Measured properties

Eu2Ru2O7 (Fd-3m, 88 atoms per cell, X-ray diffraction) was studied experimentally, and its cell volume equals 1078 Å³. As measured, ZnAu2F8 (P21/c, 22 atoms per cell, diffraction) is found to have a cell volume of 309.6 Å³. La3Ni2O7 (Cmcm, 48 atoms per cell, diffraction) was studied experimentally, and its cell volume equals 602.9 Å³. Pa (α, tI2, I4/mmm, 2 atoms per cell, 298 K) was studied experimentally, and its cell volume equals 50.46 Å³. As measured, Cs2CoSiO4 (Cmc21, Z = 4, diffraction) is found to have a cell volume of 590.7 Å³. C8H10O3 (P21, Z = 2, 200 K, diffraction) was studied experimentally, and its cell volume equals 385.5 Å³. Ba2NaTcO6 (cubic ordered perovskite, Fm-3m, 40 atoms per cell) was studied experimentally, and its cell volume equals 570.1 Å³. As measured, OsO2 (C4 (rutile) type, P42/mnm, 6 atoms per cell) is found to have a cell volume of 65.38 Å³. As measured, C3H2O2N6 (P212121, Z = 4, 100 K, diffraction) is found to have a cell volume of 585.9 Å³. As measured, NdGaO3 (Pnma, Z = 4, diffraction) is found to have a cell volume of 228.9 Å³. As measured, MgSiO3 (ilmenite, R-3, hexagonal axes, Z = 6, hexagonal setting, powder X-ray diffraction) is found to have a cell volume of 261.8 Å³. Cs2KScCl6 (elpasolite (cubic K2NaAlF6 type), Fm-3m, 40 atoms per cell, powder X-ray diffraction) was studied experimentally, and its cell volume equals 1288 Å³. As measured, Nb3Os (Pm-3n, Z = 2, diffraction) is found to have a cell volume of 134.3 Å³. Nb4Ni2N (eta (filled Ti2Ni type), Fd-3m, 112 atoms per cell) was studied experimentally, and its cell volume equals 1565 Å³. In2Ge2Te6 (R-3, hexagonal axes, 30 atoms per cell, single crystal) was studied experimentally, and its cell volume equals 922.1 Å³. V2GeC (P63/mmc, Z = 2, powder XRD) was studied experimentally, and its cell volume equals 95.72 Å³.